First-principles data

DFT (r2SCAN) gives Sc2Ca2Ge2O [I4/mmm] an electric field gradient (EFG) Vzz at calcium nuclei of 0.26 ×10²¹ V/m², an EFG asymmetry parameter η at the Ca site of 0.00, an unsigned quadrupole coupling constant (QCC) of Ca of 0.257 MHz, a max. NQR freq. (Ca) of 0.055 MHz, an electric field gradient (EFG) Vzz at scandium nuclei of -2.62 ×10²¹ V/m² and an EFG asymmetry parameter η at the Sc site of 0.49.
DFT (r2SCAN) gives SrYRh2 [P4/mmm] an unscreened Drude plasma frequency ħω_p of 5.43 eV, a minimum unscreened ħω_p over polarizations of 5.08 eV, a lowest bulk plasmon energy of 10.79 eV, a LSPR quality factor −ε′/ε″ (λ = 633 nm) of 0.33, a solar absorptance αs (opaque) of 40 % and a visible transmittance T_vis at a film thickness of 10 nm of 42 %.
MN15 predicts that ordered Sc0.25In0.25Al0.5N [P3m1] has a calculated max. energy gap near EF of 3.873 eV and a calculated HOMO-LUMO energy gap ΔEHL of 3.873 eV.
r²SCAN with HSE06 band edges gives an AuRe/amorphous SiO2 gate stack (remark: a learned potential made the glass; doubtful) a barrier height ΦBp of 4.77 eV.
DFT (r2SCAN) gives intermetallic CaPdSn [P-62m] a L* of 79, a CIELAB a* of -3, a colour coordinate b* of 6 and a chroma (C*ab) of 7.
hybrid DFT (HSE06) predicts that interstitial O in tetragonal zircon BiVO4 [I41/amd] has a transition level ε(+1/0) measured from the VBM of 0.82 eV, a transition level ε(+1/0) measured down from the CBM of 2.92 eV, a transition level ε(0/−2) measured from the VBM of 2.11 eV and a transition level ε(0/−2) measured down from the CBM of 1.63 eV.
HSE06 with spin–orbit coupling predicts that positive charge carriers (holes) in W2CuYBa4O12 [P4/mmm] has a thermoelectric power at 600 K and a carrier density of 1e+18 cm⁻³ of 746 μV/K, a thermoelectric power at 600 K and a carrier density of 1e+19 cm⁻³ of 547 μV/K, a thermoelectric power at 600 K and a carrier density of 1e+20 cm⁻³ of 349 μV/K and a thermoelectric power at 600 K and a carrier density of 1e+21 cm⁻³ of 156 μV/K.
DFT (r2SCAN) gives titanium indium sulfide (Ti6In2S) [P-62m] (remark: metallic, and in good metals electrons carry most of the heat) a B/G of 2.36, a longitudinal sound velocity vL of 5.60 km s⁻¹, a transverse speed of sound of 2.91 km s⁻¹, a mean acoustic wave velocity of 3.26 km s⁻¹, a characteristic Debye temperature Θ of 375 K and a minimum lattice thermal conductivity of 0.95 W/mK.
r²SCAN with HSE06 band edges gives Nb on Lu's site in scheelite LuNbO4 [I41/a] (in the growth that favours it most) (remark: further charges may be stable) a ΔEf(q = +2) with the Fermi energy at the VBM of -6.22 eV.
DFT (r2SCAN) predicts that Al3CuAs2Se2 [P-4m2] has a centre of gravity of the occupied As 4p states with respect to the top of the valence band of -3.33 eV, an occupation n_4p per Se atom of 4.7 and a centre of gravity of the occupied Se 4p states with respect to the top of the valence band of -3.80 eV.
r²SCAN with spin–orbit coupling gives positive charge carriers (holes) in Te2Se [P6_3mc] (remark: The undoped crystal's own electrons and holes change the coefficient by 10 μV/K or more up to 10¹⁹ per cm³ at 600 K and up to 10²⁰ at 900 K, and the second set's often at heavier doping and lower temperature too. Those values, of which some even have their sign reversed, hang on the gap, and on giving electrons and holes the same relaxation time. r2SCAN usually makes a gap too narrow. HSE06 gives these bands a gap of 0.41 eV) a maximum power factor per unit relaxation time (PF/τ) at room temperature of 40 ×10¹⁰ W/(m K² s), a maximum power factor per unit relaxation time (PF/τ) at 600 K of 73 ×10¹⁰ W/(m K² s) and a maximum power factor per unit relaxation time (PF/τ) at 900 K of 94 ×10¹⁰ W/(m K² s).
r²SCAN+rVV10 shifted to the HSE06 gap predicts that C19H11Br2NO [P-1] has a direct absorption onset at α = 1 μm⁻¹ of 3.54 eV, a calculated energy difference ΔE (absorption onset minus band gap) of 0.08 eV, a direct absorption onset at α = 10 μm⁻¹ of 3.72 eV, an α_dir(589 nm) of 0.00 per μm and a η_max of an ideal 0.5 μm thick solar cell (direct transitions only) of 1.1 %.
DFT (r2SCAN) predicts that Fe2Be3B [P63/mmc] has a ρ of 5.10 g cm⁻³, an energy above the convex hull of competing phases of 16 meV/atom, a cohesive energy of 4.72 eV atom⁻¹ and a DOS at EF of 0.25 per eV per atom.
DFT (r2SCAN) gives MgAl2S4 [Pnma] a stiffness matrix element C44 of 35.8 GPa, a stiffness matrix element C55 of 31.5 GPa and a stiffness matrix element C66 of 34.1 GPa.
anisotropic Eliashberg theory in r²SCAN gives Y6Al2CH [Fm-3m] (spin-orbit: if heavy) a r2SCAN superconducting critical temperature from the anisotropic Eliashberg equations with any spin–orbit coupling (SOC) correction applied of 0.0 K.
r²SCAN+rVV10 predicts that rubidium erbium sulfide (RbErS2) [R-3m] has a modulus of elasticity in shear of 31.9 GPa, a modulus of elasticity of 79.1 GPa, a ν of 0.24, a ρ of 5.00 g cm⁻³, a bulk modulus under hydrostatic loading of 50.7 GPa and an AU of 0.59.
DFT (r2SCAN) gives lithium mercury gallium sulfide (LiHg2GaS4) [I-42m] an energy separation between the two highest valence bands of 0.00 eV.
r²SCAN+rVV10 predicts that O1-nickel dioxide [P-3m1] has a cohesive energy of 4.46 eV atom⁻¹ and a ρ of 5.22 g cm⁻³.
DFT (r2SCAN) gives Mg2GeZn2O5 [R3m] a reciprocal of the direction-averaged inverse hole effective mass of 2.914 m₀.
Measurements on unstrained PbSnO3 (Fd-3m) find a volume of 15.39 Å³/atom (diffraction). DFT (r2SCAN) gives lead metastannate [R-3] (+3% uniaxial strain along [1-100]) a volume of 17.1 A^3/atom.
r²SCAN with spin–orbit coupling predicts that positive charge carriers (holes) in Ca3B2S6 [C2/c] has a maximum power factor per unit relaxation time (PF/τ) at room temperature of 17 ×10¹⁰ W/(m K² s), a maximum power factor per unit relaxation time (PF/τ) at 600 K of 28 ×10¹⁰ W/(m K² s) and a maximum power factor per unit relaxation time (PF/τ) at 900 K of 37 ×10¹⁰ W/(m K² s).
r²SCAN+rVV10 gives Al2BaSe2S2 [Cccm] (at 600 K) a frequency ω at which the normalized cumulative κL of 100 nm grains reaches 50% of 51 cm^-1 and a frequency ω at which the normalized cumulative κL of 100 nm grains reaches 90% of 169 cm^-1.
hybrid DFT (HSE06) gives ordered Cs0.4Na0.6Br [C2/m] a calculated Eg (direct) of 5.24 eV, a calculated SOC-corrected band gap of 5.12 eV and a calculated spin-orbit-corrected direct band-gap energy of 5.12 eV.
DFT (r2SCAN) gives ordered Mg0.75Zn0.25 [Cmcm] (remark: metallic, and in good metals electrons carry most of the heat) a B/G of 1.71, a longitudinal sound velocity vL of 5.39 km s⁻¹, a transverse speed of sound of 3.09 km s⁻¹, a mean acoustic wave velocity of 3.43 km s⁻¹, a characteristic Debye temperature Θ of 377 K and a minimum lattice thermal conductivity of 0.87 W/mK.